We ran r²SCAN on CuAlSnS4 in P4122 and found that its magnetic moment per atom is 0.00 μ_B/atom.
When yavapaiite (ferric potassium sulfate) is calculated with r²SCAN+U and HSE06, the frequency of the highest polar LO mode is 1286 cm-1.
When hole-type charge carriers in h-boron nitride in P63/mmc is calculated with HSE06+SOC, the S (300 K, doping 1e+18 cm⁻³) is 706 uV/K, the S (300 K, doping 1e+19 cm⁻³) is 507 uV/K, the S (300 K, doping 1e+20 cm⁻³) is 309 uV/K and the S (300 K, doping 1e+21 cm⁻³) is 114 uV/K.
When Sb substituting for Si at the Si(001)/SiO2 interface (dimer-containing model) (at a coverage of 1.69 × 10¹⁴ atoms cm⁻²) is calculated with r²SCAN (remark: a nearly equal site gives another shift; energies inside the oxide are probably several eV too high; an idealized interface; this method failed its lab check), the relative energy when substituting for Si in the bulk-like region of Si (main interface site = 0) is 0.03 eV, the energy change on moving the solute from the main interface site to a substitutional site in the 6th Si atomic layer is 0.06 eV, the energy for Si-site substitution in the third atomic layer of Si with respect to the main interfacial site is 0.05 eV, the energy difference ΔE (substitutional site in the 2nd Si atomic plane minus main interfacial site) is 0.00 eV, the energy difference ΔE for Si-site substitution in the first Si atomic layer, measured from the main interface site is 1.14 eV and the energy difference ΔE (Si site in the bulk-like region of SiO2 minus main interfacial site) is 5.38 eV.
We ran r²SCAN on tetragonal HgFeAsO in P4/nmm and found that its magnitude of the Fe spin magnetic moment with spin-orbit coupling is 3.54 Bohr magnetons.
When oxygen incorporated on the phosphorus sublattice in orthorhombic Au2BaP4 in Fddd is calculated with r²SCAN with HSE06 band edges, the trap level Et − Ev (+1/−1) is 0.44 eV and the trap depth Ec − Et (+1/−1) is 0.24 eV.
We ran SOGGA on monoclinic HfAg2Rb2Te4 in C2/m (+2% (001) biaxial strain, out-of-plane dimension fixed) and found that its E(ε) − E(0) is 5.540 meV/atom and its direction-averaged in-plane stress σip (positive for tension) is 1.429 GPa.
We ran r²SCAN+rVV10 on tetragonal Ga2BiSe4 in P4/nnc and found that its density ρ is 5.85 g/cm3, its formation energy ΔEcp relative to the most competing phases is -29 meV/atom and its cohesive energy is 3.40 eV per atom.
When a neutral yttrium monovacancy in M'-yttrium orthotantalate (in the yttrium-rich limit) is calculated with r²SCAN, the unrelaxed formation energy E_f is 17.14 eV and the ΔM_tot is 1 Bohr magnetons.
When monoclinic Sn4Ag2Y3 in C2/m is calculated with r²SCAN, the DOS at EF is 0.27 per eV per atom.
When Ba2Pt3AuBi4 in P-4m2 is calculated with r²SCAN+rVV10, the principal EFG component Vzz at the Ba site is -1.27 ×10²¹ V/m², the quadrupole asymmetry parameter for barium is 0.14, the Ba NQCC (absolute value) is 7.27 MHz and the frequency of the uppermost Ba NQR line is 3.65 MHz.
We ran r²SCAN on Cu3Sn4 in C2/m and found that its DOS at EF is 0.33 per eV per atom.
When orthorhombic RuHf3N in Cmcm is calculated with r²SCAN, the mean imaginary part of the interband dielectric function from 800 to 2500 nm is 34.
When a hydrogen interstitial in tetragonal In2TeSe2 in I41md (growth conditions giving the lowest defect formation energy) is calculated with r²SCAN+rVV10 with HSE06 band edges (remark: further charges may be stable), the formation energy with the Fermi level at midgap is 1.47 eV.
We ran r²SCAN+U and HSE06 on hexagonal V3Ca2O8 in P63 and found that its max. thickness-shear k² is 7.3 %, its maximum e31,f is 1.63 C m⁻² and its highest piezoelectric harvester figure of merit is 6.0 GPa.
When rhombohedral Pa2CrO7 in R-3m is calculated with HSE, the theoretical energy band gap is 0.00 eV.
When InPTe in C2/m is calculated with HSE06+D3(BJ) (remark: doubtful: it includes the strain energy of another functional's geometry), the formation enthalpy is -0.04 eV per atom.
We ran r²SCAN on the (100) surface of SrCu2Sb2 in P4/nmm (ending in SrCu2Sb2 over SrCu2Sb2) and found that its mean tensile surface stress (τ11 + τ22)/2 is 2.1 N/m.
We ran r²SCAN on orthorhombic AgSe2 in Pnnm and found that its shear modulus of elasticity is 16.3 GPa, its tensile modulus is 44.5 GPa, its transverse contraction ratio is 0.37, its density ρ is 6.26 g/cm3, its inverse volume compressibility is 56.0 GPa and its elastic anisotropy index Aᵁ is 0.29.
When cubic Mg3Ca3Te2O12 in Ia-3d is calculated with a hybrid's calculation of manganese's light (HSE06 ΔSCF on r²SCAN+U's structure, scaled to measurement), the Eem(Mn²⁺) is 2.22 eV.
When orthorhombic CaYO4B in Pnma (temperature: 600 K) is calculated with r²SCAN, the third-order anharmonic force in classically sampled thermal configurations as a percent of the harmonic force is 19, the percent of heat-carrying phonon scattering due to four-phonon processes is 19 and the coherence contribution to lattice thermal conductivity in percent is 21.
When iron incorporated on the silicon sublattice in rhombohedral In2ZnSiO6 in R-3 (1 out of 4) is calculated with r²SCAN, the a is 5.290 Å, the unit-cell edge length c is 13.01 Å, the ⟨dNN⟩ (dopant site, 6-fold coordination) is 1.882 Å and the change in cell volume per atom is 1.010 %.
We ran r²SCAN+SOC on Li10ZnP4S16 in P1 and found that its spin-orbit-induced spin splitting in the valence band is 0.00 meV and its conduction-band spin splitting is 2 meV.
When trigonal Mg2LaLiGe2 in P-3m1 is calculated with r²SCAN, the Ge 4p orbital occupancy per atom is 3.9 and the DOS-weighted average of E − EF over occupied Ge 4p states is -2.20 eV.
We ran LDA on trigonal GaCuSTe in P-3m1 (remark: without LO-TO splitting) and found that its top zone-centre optical mode is 324 cm-1.
When tetragonal Zn2TbPN4 in I-42m is calculated with r²SCAN, the average volume per atom is 11.3 Å^3/atom.
When orthorhombic Rh13Ru3 in Amm2 is calculated with r²SCAN, the density ρ is 12.46 g/cm3, the formation energy ΔEcp relative to the most competing phases is 19 meV/atom, the cohesive energy is 5.59 eV per atom and the DOS at the Fermi level is 1.14 per eV per atom.
When rhombohedral Al2Ga2P3Sb in R3m is calculated with GW (G0W0@HSE06), the theoretical energy band gap is 1.23 eV.
When NaLiNpO4 in Imma is calculated with r²SCAN shifted to the HSE06 gap, the long-wavelength refractive index is 1.90, the high-frequency dielectric constant is 3.60, the RI at 589 nm is 1.94, the Δn(λ → ∞) is 0.286, the 589 nm birefringence is 0.321 and the Abbe number is 29.
We ran r²SCAN on NaTlHgF6 in P42nm and found that its energy separation ΔE to the next valence band is 0.00 eV.
When CeFe2Br8 in C2/m is calculated with HSE, the largest sphere-integrated Fe moment magnitude is 3.69 Bohr magnetons, the largest sphere-integrated Ce moment magnitude is 0.79 Bohr magnetons and the largest sphere-integrated Br moment magnitude is 0.11 Bohr magnetons.
When rhombohedral YTlNa2I6 in R3 is calculated with r²SCAN+rVV10, the formation enthalpy is -1.35 eV per atom.